First-principles data

PET-OMat-S (machine-learned potential) run on BeHgS2 [R3m, #160] (remark: without LO-TO splitting) finished: highest optical phonon frequency at Γ = 581 cm⁻¹
PBE+D4 run on ordered GaP0.5As0.5 [P3m1, #156], fixed Al2PAs cell finished: computed VBM–CBM gap = 0.86 eV; vs experiment: unstrained GaP0.5As0.5 (alloy, F-43m): band gap = 2.0 eV (300 K)
r²SCAN, static, by perturbation theory run on SnTaO3F [Cc] finished: static Kurtz–Perry coefficient d_KP = 3.30 pm/V, largest static nonlinear optical coefficient d for parallel polarisations = 6.15 pm/V
DFT-PBEsol run on Cs2WCl6, (110)-oriented slab, ~7 Å thick, outermost Cl replaced by Br finished: computed VBM–CBM gap = 0.00 eV
DFT (LDA) run on hcp Mg [P6_3/mmc, #194] (remark: doubtful) finished: average Fermi velocity = 9.292 10⁵ m/s
HSE06@PBE run on hexagonal Y2O2S [P-3m1], (11-20) surface, 7.6 Å film finished: conduction band minimum below the vacuum level = 1.61 eV
DFT-PBE run on Gd2Pb [P6_3/mmc, #194] finished: maximum magnetic moment on an individual atom = 7.53 μB, magnetisation μ_0M = 2.04 T, unsigned degree of spin polarisation at E_F = 0.0 %, energy by which FM order is favored over the best competing order = 33 meV per magnetic atom
r²SCAN+U run on Rb2CeF6 [Fm-3m, #225] finished: ρ = 3.84 g cm⁻³, energy above the convex hull of competing phases = 137 meV atom⁻¹
r²SCAN+rVV10 run on Cs2PbFe(CN)6 [Fm-3m, #225] finished: ρ = 3.23 g cm⁻³, cohesive energy = 5.40 eV per atom
r²SCAN+rVV10 run on In2O2ICl [Pmm2] (remark: or more) finished: effective hole mass m_h* along the direction of largest mass = 50 m_0
DFT-PBEsol run on ThPb3 [Pm-3m] finished: superconducting coherence length in the clean limit = 259 nm, electron–phonon coupling constant times mean square phonon energy = 48 meV², Fermi-surface variation of the superconducting energy gap Δ = 22 %, London penetration depth λ_L in the clean limit = 39 nm, logarithmic average phonon frequency ω_log = 7.0 meV
PBE+D3(BJ) run on Bi2SeTe2, 2D sheet, two monolayers in the same orientation, tellurium above selenium finished: bilayer E_bind per unit area = 0.436 J m⁻²